Measured properties

compound	unit cell volume (experimental) [Å³]
H8WS4N2 (Pnma, 60 atoms per cell, 150 K, diffraction)	822.4
Sr2FeCuPb2O6 (Pmc21, Z = 2, diffraction)	368.2
Na2CuH4S2O10 (P21/c, Z = 2, diffraction)	384.9
Na2BH4ClO4 (P4/nmm, Z = 2, diffraction)	255.5